Calculated properties

| compound | space group | system | method | remark | result | observed |
|---|---|---|---|---|---|---|
| AlSi6 | R-3m | - | r2SCAN meta-GGA | - | atomic volume 20.4 A^3/atom | - |
| cadmium metaarsenate | No. 162 | absolute temperature 600 K | r2SCAN meta-GGA | - | lattice heat conductivity 5.9 W/mK; isotopically pure lattice thermal conductivity 5.9 W/mK; lattice thermal conductivity at a grain size of 100 nm 4.9 W/mK; lattice thermal diffusivity α_L 1.7 mm²/s; constant-volume heat capacity 3.37 MJ/(m³ K); mode-heat-capacity-weighted average anharmonic linewidth as a percentage of frequency 2.1 | - |
| Sn2Si2CGe3 | No. 38 | uniaxial [001] strain of -1.5% | DFT-LDA | doubtful: the k-mesh, or the interpolation on it, may be too coarse | N(E) within ~0.2 eV of E_F 0.138 states/eV per atom | - |
| MgCd2Sc6Pb3 | No. 12 | - | MACE-MPA-0 (machine-learned potential) | - | atomic volume 23.1 A^3/atom | - |
| C16H19IO3S | P-1 | - | r2SCAN with spin–orbit coupling | - | r²SCAN energy gap with spin-orbit interaction 3.27 eV | - |
| Sc2AgZn | No. 51 | - | MACE-MPA-0 (machine-learned potential) | without LO-TO splitting | highest Γ-point phonon frequency 187 cm-1 | - |
| Cs3BiF6 | P21/c | - | r2SCAN meta-GGA | - | atomic volume 24.8 A^3/atom | - |
| WMnPt14 | P4/mmm | - | r2SCAN meta-GGA | - | Mn spin moment magnitude (with SOC) 4.07 Bohr magnetons | - |
| Zn2GeSiN4 | No. 121 | absolute temperature 600 K | r2SCAN meta-GGA | - | median mean free path of heat-carrying phonons 110 nm; thermal-conductivity-weighted median phonon group velocity 4.3 km s⁻¹; median lifetime of heat-carrying phonons 22 ps | - |
| La5AuAl19 | No. 107 | - | r2SCAN meta-GGA | - | N(E_F) 0.51 per eV per atom | - |
| W2Ta2C3 | No. 12 | - | r2SCAN-L | - | N(E) within ~0.2 eV of E_F 0.319 states/eV per atom | - |
| NbS2Cl2 | No. 12 | - | r2SCAN+rVV10 | - | interlayer distance in the bulk crystal 6.23 Å; minimum interlayer atom–atom distance 3.48 Å | - |
| Rb3Mg2NpS6 | No. 12 | - | r2SCAN+rVV10 | - | energy above the convex hull 53 meV/atom; cohesive energy of the solid 4.03 eV per atom; density 4.09 g/cm³; spin-orbit-corrected formation energy per atom -1.576 eV per atom | - |
| Li2O | Fm-3m | +4.5% shear strain between [001] and [110] | r2SCAN meta-GGA | - | lowest optical-branch frequency at the BZ center (negative for an imaginary mode) 421.0 cm-1; mean electronic dielectric constant ε_∞ 2.738; directionally averaged long-wavelength refractive index 1.655 | unstrained Li2O (Fm-3m): electronic permittivity 2.68 (infrared reflectivity); unstrained Li2O (cubic, Fm-3m): refractive index 1.644 (at 589 nm, 298 K) |
| In2Al3PAs4 | I-4m2 | +1.2% shear strain between [001] and [100] | r2SCAN meta-GGA | - | lowest optical-branch frequency at the BZ center (negative for an imaginary mode) 50.76 cm-1; mean electronic dielectric constant ε_∞ 9.269; directionally averaged long-wavelength refractive index 3.045 | - |
| calcium orthogermanate | No. 62 | - | HSE06 hybrid DFT | - | computed energy band gap 5.46 eV | - |
| skippenite (Bi2Se2Te) | - | - | r2SCAN+rVV10 | - | lattice parameter a 4.236 Å; cell parameter along the c axis 29.80 Å | a = 4.218, c = 29.24 Å (tetradymite type) |
| Rb3Dy3HfSe8 | R-3m | - | r2SCAN+rVV10 | - | hole effective mass in the ab plane 0.47 m0; hole effective mass along [001] 7.9 m0 | - |
| Sc2TaNbO8 | C2 | - | r2SCAN+D3(BJ)-ATM | doubtful | reciprocal of the direction-averaged inverse hole effective mass 2.292 m0 | - |
| Ca(N3)2·2H2O | No. 14 | - | r2SCAN+rVV10 | - | average self-force constant of Ca 112 N/m; average self-force constant of O 515 N/m; average self-force constant of N 712 N/m; average self-force constant of H 234 N/m | - |
| RbNbS3 | No. 36 | - | r2SCAN+rVV10 | - | energy above the convex hull 15 meV/atom; cohesive energy of the solid 4.65 eV per atom; density 3.42 g/cm³ | - |
| NiU3O10 | No. 2 | - | r2SCAN+U | - | rms displacement of Ni along the a axis at 298 K 0.074 Å; rms displacement of Ni along the b axis at 298 K 0.076 Å; rms displacement of Ni along c at 298 K 0.064 Å; rms displacement of U along the a axis at 298 K 0.064 Å; rms displacement of U along the b axis at 298 K 0.060 Å; rms displacement of U along c at 298 K 0.062 Å | - |
| Hg2TeO5 | No. 33 | - | r2SCAN meta-GGA | - | electric field gradient (EFG) V_zz at tellurium nuclei 15.4 ×10²¹ V/m²; Te quadrupolar asymmetry parameter η_Q 0.36 | - |
| R-3m RbSmO2(0001) on Fm-3m ZrO2(111) | - | - | r2SCAN+rVV10 with HSE06 band edges | 4f levels left out | valence band offset of the film with respect to the substrate 3.94 eV; conduction band offset of the film with respect to the substrate 3.83 eV | - |